The element barium (Ba) has an atomic electron affinity of 14 kJ/mol.

The atomic electron affinity of lanthanum (La) is 54 kJ/mol.

The measured atomic electron affinity of cerium (Ce) is 58 kJ/mol.

For praseodymium (Pr), the atomic electron affinity is 11 kJ/mol.

Neodymium (Nd) has an atomic electron affinity of 9.4 kJ/mol.

What is the atomic electron affinity of europium (Eu)? It is 11 kJ/mol.

What is the atomic electron affinity of gadolinium (Gd)? It is 20 kJ/mol.

The atomic electron affinity of terbium (Tb) is 13 kJ/mol.

In the gas phase, dysprosium (Dy) has an atomic electron affinity of 1.5 kJ/mol as a free atom.

What is the atomic electron affinity of ytterbium (Yb)? It is zero or negative, since the atom doesn't bind an extra electron.